Calculated properties

Crystal & Space group & System & measured & Method & Result \\
\hline
LuAg2 & I4/mmm & - & a = 3.628, c = 9.113 Å (MoSi2 type) & r2SCAN+D3 & lattice parameter a 3.605 Å; unit-cell parameter c 9.062 Å \\
Ga$_3$Bi & P6$_3$/mmc, #194 & - & - & PBEsol & lattice parameter a 6.612 Å; unit-cell parameter c 4.614 Å \\
NbRh & P4/mmm, #123 & Cu$_{\mathrm{Rh}}$, 1 in 16 & - & r2SCAN & lattice parameter a 2.841 Å; unit-cell parameter c 3.860 Å; average distance from the impurity site to the 12 nearest atoms 2.803 Å; volumetric strain based on volume per atom -0.332 % \\
Hf$_4$RhZn & P4/mmm, #123 & +1% biaxial strain in the (001) plane & - & r2SCAN & lattice parameter a 3.283 Å; unit-cell parameter c 10.69 Å; mass density 12.71 g/cm³; mean nearest-neighbour (NN) spacing 2.863 Å; d$_{min}$(Hf–first shell) 2.832 Å; longest Hf–neighbour distance in the first coordination sphere 3.619 Å \\
TiAl2 & I4/mmm & - & - & r2SCAN & lattice parameter a 2.934 Å; unit-cell parameter c 11.09 Å \\
Eu6Ag16C & Im-3m & - & - & PBE+U & lattice parameter a 10.12 Å \\
Cd5Zn3S7Se & P3m1 & Cl substituting for S (site 5 of 7), 1 in 21 & - & r2SCAN & lattice parameter a 4.063 Å; unit-cell parameter c 26.81 Å; average distance from the impurity site to the 4 nearest atoms 2.732 Å; volumetric strain based on volume per atom 1.805 % \\
silver(I) arsenate & P$\bar{4}$3n, #218 & - & a = 6.132 Å (H2_1, 90 K, diffraction), density = 6.657 g/cm³ (298 K) & r2SCAN & lattice parameter a 6.139 Å; mass density 6.638 g/cm³; mean nearest-neighbour (NN) spacing 1.953 Å; average bond length from As to its 4 closest atoms 1.702 Å \\
pyrite-type osmium disulfide & Pa$\bar{3}$, #205 & - & a = 5.64 Å (C2 pyrite) & revPBE & lattice parameter a 5.682 Å \\
Co$_3$Ni & P$\bar{6}$m2, #187 & - & - & PBEsol & lattice parameter a 2.456 Å; unit-cell parameter c 7.948 Å; mass density 9.422 g/cm³; mean nearest-neighbour (NN) spacing 2.436 Å; average bond length from Ni to its 12 closest atoms 2.453 Å \\
CsSbSe$_2$ & P2$_1$/c, #14 & - & - & HSE06+D3 & lattice parameter a 7.374 Å; b 10.110 Å; unit-cell parameter c 7.354 Å; angle between the a and c axes 102.77 degrees \\
NiFe & - & (110) thin film, about 9 Å thick ({100} on the underlying cubic axes) & - & PBEsol & lattice parameter a 3.501 Å; b 3.542 Å; mean nearest-neighbour (NN) spacing 2.438 Å; thickness d from the bottommost to the topmost atom 6.925 Å \\
β-magnesium molybdate & - & - & - & optB88-vdW & lattice parameter a 10.339 Å; b 9.331 Å; unit-cell parameter c 7.071 Å; angle between the a and c axes 106.97 degrees \\
Zr$_2$Sn$_2$PtS$_{10}$ & P$\bar{3}$m1, #164 & - & - & r2SCAN+D3(BJ) & lattice parameter a 3.636 Å; unit-cell parameter c 28.74 Å; mass density 4.721 g/cm³; mean nearest-neighbour (NN) spacing 2.529 Å; d$_{min}$(Sn–first shell) 2.562 Å; longest Sn–neighbour distance in the first coordination sphere 2.563 Å \\
Pb5Se3Te2 & C2/m & at 1.5 GPa & - & r2SCAN & lattice parameter a 14.68 Å; b 4.428 Å; unit-cell parameter c 10.81 Å; mass density 8.291 g/cm³; mean nearest-neighbour (NN) spacing 3.090 Å; avg. NN distance at the Pb site (6 neighbors) 3.131 Å \\
BaMn$_2$P$_2$ & I4/mmm, #139 & - & a = 4.038, c = 13.065 Å (ThCr2Si2-type tetragonal, 300 K, powder XRD) & r2SCAN0 & lattice parameter a 4.122 Å; unit-cell parameter c 13.283 Å \\